Computed values

Within DFT-r2SCAN, orthorhombic Ru4NbHf3 in No. 47 is found to have a calculated band gap of 0.00 eV.

Within r²SCAN+rVV10, h-yttrium indium oxide is found to have a calculated band gap of 2.61 eV. Experimentally, YInO3 (P63cm) has a band gap of 3.8 eV (powder, diffuse reflectance edge).

trigonal Al3Ga2Ag4 in No. 156 was studied in DFT-r2SCAN, where its calculated band gap equals 0.00 eV.

TlAlF4 in C2/c was studied in DFT-r2SCAN, where its calculated band gap equals 4.93 eV.